Q: What cell volume has been measured for C5H6MnN2O6 (P21/c, 80 atoms per cell, 293 K, diffraction)?
A: 788 Å³, or 9.85 Å³ per atom.

Q: What cell volume has been measured for Si(Bi3O5)4 (I23, 66 atoms per cell)?
A: 1032 Å³, or 15.63 Å³ per atom.

Task: give the experimental result for NiSb (NiAs type (B8), P63/mmc, Z = 2, 50 at.% Sb).
Answer: cell volume 69.37 Å³, or 17.34 Å³ per atom

Task: give the experimental result for H5C4N3O2 (P21, Z = 2, 296 K, diffraction).
Answer: cell volume 257.3 Å³, or 9.19 Å³ per atom

Task: give the experimental result for MnH3C2O3 (P21/c, 36 atoms per cell, 120 K, diffraction).
Answer: cell volume 345.6 Å³, or 9.60 Å³ per atom